Calculated properties

| formula | symmetry | system | measured | method | remark | result |
|---|---|---|---|---|---|---|
| Sc2Ge2Te5 | P-3m1 | -3.6% uniaxial strain along [0001], other dimensions held | - | rev-vdW-DF2 | - | mean distance to the nearest neighbour 2.896 Å; shortest distance from Ge to its first shell of neighbours 2.936 Å; longest distance from Ge to its first shell of neighbours 2.967 Å |
| YScAlN3 | P3m1 | - | - | DFT-PBEsol | - | lowest optical phonon at the zone centre (negative if imaginary) 146.6 cm⁻¹ |
| Li8CeO6 | R-3 | - | - | DFT-r2SCAN | - | mean lattice thermal conductivity with one isotope of each element at 300 K by the Boltzmann equation in r2SCAN 3.18 W/(m K); share of the heat-carrying phonons' scattering that is by four-phonon collisions at 300 K by the Boltzmann equation in r2SCAN 9 % |
| CsVTeO6 | Ima2 | - | - | r2SCAN+U | - | formation energy -1.88 eV per atom |
| ZrBeB | P-6m2 | - | - | r2SCAN+rVV10 | - | density 5.26 g/cm³; energy above competing phases 20 meV/atom; cohesive energy 6.03 eV/atom; states at Fermi level 0.35 per eV per atom |
| AsP7 | Cm | - | - | rev-vdW-DF2 | - | formation energy 0.02 eV per atom |
| Hf2Ni | I4/mcm | - | band gap = 0 eV (C16, a metal, no gap) | WC | - | calculated band gap 0.00 eV |
| NiFe(CN2)2 | P-6m2 | - | - | r2SCAN+rVV10 | - | volume 9.9 Å³ per atom |
| B2NP | P3m1 | - | - | DFT (LDA) | - | bulk modulus 232 GPa |
| Zr2TiMoGa2 | Immm | - | - | DFT-r2SCAN | - | calculated band gap 0.00 eV |
| frankdicksonite (barium fluoride) | - | - | highest zone-centre phonon = 240.9 cm⁻¹ (fluorite, single crystal, 300 K, Raman spectroscopy) | DFT-PBEsol | without LO-TO splitting | highest zone-center phonon 248 cm⁻¹ |
| Li2MnCl4 | Imma | - | - | r2SCAN+rVV10 | - | calculated least direct gap 3.66 eV |
| HfMoCN | P3m1 | - | - | PET-OMAD-S (machine-learned potential) | - | elastic constant C44 129.2 GPa; Poisson's ratio (Hill average) 0.255; longitudinal speed of sound in a polycrystal 6.571 km/s; transverse speed of sound in a polycrystal 3.768 km/s; elastic Debye temperature 560.9 K |
| BaTi(AsO4)2 | C2/m | - | - | DFT-r2SCAN | - | density 4.33 g/cm³; energy above competing phases -19 meV/atom; cohesive energy 5.22 eV/atom |
| ordered K0.5Na0.5Cl | Imma | - | K0.5Na0.5Cl (alloy, Fm-3m): density = 2.0368 g/cm³ (directly measured bulk density, includes Schottky defects) | DFT-r2SCAN | - | density 2.05 g/cm³; energy above competing phases 39 meV/atom; cohesive energy 3.26 eV/atom |
| CsKF2 | P4/mmm | - | - | PBE+D3 | - | lowest optical phonon at the zone centre (negative if imaginary) 44.11 cm⁻¹ |
| NaNO2 | Imm2 | +1.5% shear strain between [010] and [100] | - | DFT-PBEsol | - | shear modulus (Hill average) 11.55 GPa; Young's modulus (Hill average) 30.29 GPa; energy relative to the unstrained cell 0.095 meV/atom; shear stress 0.159 GPa; Poisson's ratio (Hill average) 0.311 |
| CrB-type tantalum monoboride | - | - | - | DFT-PBE | - | density of states within about 0.2 eV of the Fermi level 0.206 states/eV per atom; mean Fermi velocity 6.642 10⁵ m/s |
| Al3AsSb2 | P3m1 | -1.5% uniaxial strain along [0001] | - | DFT-PBEsol | - | lattice constant a 4.263 Å; lattice constant c 10.26 Å; density 4.106 g/cm³; mean distance to the nearest neighbour 2.557 Å; shortest distance from Al to its first shell of neighbours 2.452 Å; longest distance from Al to its first shell of neighbours 2.646 Å |
| AgAl | I41/amd | - | AgAl (R-3m): volume = 17.18 Å³/atom (diffraction) | rev-vdW-DF2 | - | volume 17.0 Å³ per atom |
| Y2PSe | R-3m | - | - | DFT-r2SCAN | - | resistivity at 300 K of a square wire 8 nm wide in r2SCAN 36.4 μΩ cm; product of density and phonon-limited resistivity at 300 K 93.0 μΩ cm g/cm³ |
| GaAlBAs3 | P3m1 | +3% biaxial strain in the (11-20) plane, other dimensions held | - | HSE03 | - | calculated band gap 0.48 eV |
| CsPrHgSe3 | Cmcm | - | - | DFT-HSE06 | 4f levels left out | calculated band gap 2.24 eV |
| CsTcO(OH)F2 | P21/m | - | - | DFT-r2SCAN | - | density 4.45 g/cm³; energy above competing phases 45 meV/atom; cohesive energy 4.45 eV/atom |